formula	space group	system	lab value	method	volume [Å³/atom]
Rh3Ir2Pt	P4/mmm	-	-	r²SCAN	14.1
C2Cr3	P4/mbm	(110) plane strained biaxially by +0.5%	unstrained C2Cr3 (Pnma): volume 9.02 Å³/atom (diffraction)	PBEsol	8.3
Na2O6TeZr	R-3	-	-	HSE06	12.0
Br4CuKNa	P-1	-	-	r2SCAN+rVV10	28.5
ordered BaS0.25Se0.75	Cmmm	(100) plane strained biaxially by -1.2%	-	PBEsol	33.7
In4PbPd6Sn	C2/m	(100) plane strained biaxially by +0.5%	-	r²SCAN	18.2
LiBO2	P21/c	-	volume 9.26 Å³/atom (diffraction)	r²SCAN	9.2
Ni7AgIn4	Imm2	at 10 GPa	-	MACE-MPA-0 (machine-learned potential)	13.8
Ga2PoSe2	I41md	-	-	r2SCAN+rVV10	28.7
Ba2InLuO5	Cm	-	-	PBEsol	17.1
KCdI2Br	P4/mmm	-	-	r²SCAN	38.7
LaSeTeTl	R3m	-	-	AM05	34.3
CuMoSi2	Immm	-	-	r²SCAN	13.1
AlO4V	P2/c	-	-	PBEsol	9.1
CuMo3	Immm	-	-	r2SCAN+SOC	14.8
ordered HgSe0.8Te0.2	R3m	-	-	LDA	29.3
Pd4AuIn	P-1	-	-	r²SCAN	16.0
HfNa2Rb2S4	C222	-	-	HSE06	33.7
AlPt5Sc	P4/mmm	-	-	r²SCAN	16.0
GaLuNi	Pnma	-	-	r²SCAN	16.8
F2FeO8P2V	P-1	-	-	r2SCAN+U	11.6
Co3P4	C2/m	-	-	r2SCAN+rVV10	12.0
Ga3RuZr2	P63/mmc	-	-	r²SCAN	16.7
CaZrPd2	Fm-3m	-	-	r²SCAN	19.6
BaCaFe4O7	Cc	-	-	r2SCAN+U	14.0
Al2Ni	I4/mmm	-	-	r²SCAN	14.9
FeRu3	Pmmn	-	-	r²SCAN	13.1
BGa3N4	Cm	-	-	r²SCAN	9.9
BiC	P21	-	-	r2SCAN+rVV10	21.6
Ge2Ni3Rh	Pmc21	-	-	r²SCAN	12.3
Ni5U	F-43m	-	-	B3LYP+SOC	13.1
Ir3Sc4	R-3m	-	-	SevenNet-0 (machine-learned potential)	19.2